Calculated properties

When Tl2CdSiTe4 (space group I-42m) is calculated with DFT-HSE06, the theoretical band gap is 1.06 eV.
When C3H5NS2 (space group P-1, triclinic) is calculated with HSE06+D3, the mean electron mass is 3.72 electron masses.
When Li_Cd in Cd2 P4 Si1 Sn1 (space group I-4, tetragonal) (site 2c at 0 0.5 0.25) is calculated with r²SCAN with HSE06 band edges, the transition level above valence band (0/-1) is 0.03 eV and the transition level below conduction band (0/-1) is 1.92 eV.
When FeSi-type RuSi (space group P213) is calculated with DFT-r2SCAN, the Frohlich coupling (hole) is 0.20 and the Frohlich coupling (electron) is 0.24.
When lithium uranium titanium sulfide (Li4U3TiS8) (space group R-3m, rhombohedral) is calculated with DFT-HSE06, the theoretical gap of one spin is 3.32 eV.
When Au1 Br4 Cl2 Cu1 K1 Rb1 (space group I-4m2, tetragonal) is calculated with DFT-HSE06 (remark: doubtful: two programs disagree under PBEsol), the theoretical band gap is 1.16 eV.
We ran DFT-r2SCAN on rhodium vanadium oxide (RhV3O9) (space group C2/c, monoclinic) and found that its gap slope with pressure is -43.3 meV/GPa, its theoretical gap slope with log volume is 1.88 eV, its theoretical least direct gap slope with log volume is 1.55 eV and its hydrostatic bulk modulus is 43.4 GPa.
When O6 Pb1 S1 Sr1 (space group P312, trigonal) is calculated with DFT-r2SCAN, the lowest optical phonon at the zone centre (negative if imaginary) is 64.59 cm⁻¹.
When the (001) surface of Mg2AuGaSe4 (space group I-42m) (ending in half a plane of Mg over 2 Se, from the bulk band edges) is calculated with DFT-HSE06, the surface electron affinity is 5.03 eV.
We ran DFT-r2SCAN on Ba2 P1 Pd6 Si1 (space group R-3m, rhombohedral) and found that its theoretical band gap is 0.00 eV.
We ran DFT-HSE06 on chromium oxide (Cr5O9) (space group P-1, triclinic) and found that its theoretical gap of one spin is 4.61 eV.
We ran r²SCAN+U on thallium titanium fluoride (TlTi2F7) (space group Cmmm, orthorhombic) and found that its sizes of spin moments (with spin-orbit coupling, Ti) is 0.73 μB.
We ran DFT-r2SCAN on the Ta-Ru-Ga compound TaRuGa (space group P-62m, hexagonal) and found that its mean interband ε2 from 800 to 2500 nm is 17.
We ran DFT (LDA) on Ge1 Mo1 Si1 Ti1 (space group Pmm2, orthorhombic) and found that its density of states within about 0.2 eV of the Fermi level is 0.476 states/eV per atom.
When Ca1 Ir1 O6 Te1 (space group P-31c, trigonal) is calculated with DFT-r2SCAN, the theoretical band gap is 0.37 eV.
We ran r²SCAN+rVV10 with HSE06 band edges on Va_Cd in cadmium zinc selenide (CdZn3Se4) (space group Amm2, orthorhombic) (in the growth that favours it most) and found that its formation energy with Fermi level at valence band top (charge +2) is 1.73 eV, its formation energy with Fermi level at valence band top (charge -1) is 2.12 eV and its formation energy with Fermi level at valence band top (charge -2) is 3.08 eV.
We ran DFT-r2SCAN on H_i^0 in V-Mn-Co compound V6MnCo (space group P4/mmm, tetragonal) (32-atom cell) and found that its largest shift of a host atom is 0.113 Å.
When a Co(10-10) contact to ML MoSSe (Se side down) is calculated with r²SCAN+rVV10 with HSE06 band edges (remark: this method failed a lab check: a barrier's change between two contacts, against spectra), the electron barrier is 0.795 eV and the hole barrier is 1.15 eV.
We ran DFT-r2SCAN on the Co-Cu-Al compound Co5CuAl4 (space group P4/mmm, tetragonal) and found that its volume is 11.3 Å³ per atom.
We ran DFT-r2SCAN on the Sc-Zn-In compound Sc3Zn2In3 (space group P-62m, hexagonal) and found that its bulk modulus is 76 GPa.
When Bi1 F1 O1 (space group P4122, tetragonal) is calculated with DFT-r2SCAN, the electronic permittivity by r2SCAN is 3.37.
When Pr5Sn3 (space group P63/mcm) is calculated with DFT-r2SCAN, the nearest neighbours (Pr–Sn) is 3.22 Å.
When TaV2C2 (space group R-3m) is calculated with MACE-MPA-0 (machine-learned potential), the lowest optical phonon at the zone centre (negative if imaginary) is 139.6 cm⁻¹.
When the Sr-Al compound SrAl (space group Cmcm, orthorhombic) is calculated with DFT-r2SCAN, the mean Bader charge (Sr) is 1.29 e and the mean Bader charge (Al) is -1.29 e.
We ran r²SCAN+rVV10 with HSE06 band edges on S_Si in Ac3 I1 S8 Si2 (space group C2/c, monoclinic) (remark: further charges may be stable) and found that its zero phonon line (electron capture at charge -1) is 2.06 eV, its relaxation energy (electron capture at charge -1) is 0.82 eV, its mean phonon energy (electron capture at charge -1) is 29 meV, its lower bound on the Huang Rhys factor (electron capture at charge -1) is 28.2, its classical barrier to nonradiative capture (electron capture at charge -1) is 0.47 eV and its emission peak if radiative (electron capture at charge -1) is 1.24 eV.
We ran r²SCAN+rVV10 with HSE06 band edges on Te_W in 2H-WTe2 and found that its zero phonon line (hole capture at charge -1) is 0.75 eV, its relaxation energy (hole capture at charge -1) is 0.25 eV, its mean phonon energy (hole capture at charge -1) is 6 meV, its lower bound on the Huang Rhys factor (hole capture at charge -1) is 41.7, its classical barrier to nonradiative capture (hole capture at charge -1) is 0.24 eV and its emission peak if radiative (hole capture at charge -1) is 0.49 eV.
We ran DFT-HSE06 on FrPH (space group P1) and found that its theoretical band gap is 2.42 eV.
We ran r²SCAN+rVV10 on amorphous Sb29As21Se32Te18 (remark: a learned potential made the glass) and found that its density is 5.341 g/cm³, its Young's modulus is 20.295 GPa, its mean coordination is 2.627, its mean bond length is 2.669 Å and its formation energy is -0.047 eV/atom.
We ran DFT-PBEsol on the Zr-Ir-Ga compound Zr2Ir3Ga2 (space group R-3m, rhombohedral) (remark: without LO-TO splitting) and found that its top optical phonon is 228 cm⁻¹.
When cubic TiAl3 (-0.5% uniaxial strain along [110]) is calculated with MEAM (force field), the lowest optical phonon at the zone centre (negative if imaginary) is 223.4 cm⁻¹.
We ran r²SCAN0 on calcium aluminum oxide (Ca12Al14O33) (space group I-4, tetragonal) and found that its theoretical band gap is 4.08 eV. In the lab, Ca12Al14O33 (I-43d) shows a band gap of 7.0 eV (stoichiometric insulating C12A7, approximate).
When bct Si (space group I4/mmm, tetragonal) (-0.75% uniaxial strain along [001]) is calculated with DFT-PBEsol, the volume is 21.1 Å³ per atom. Experiment gives unstrained Si (Fd-3m) a volume of 20.02 Å³/atom (diffraction).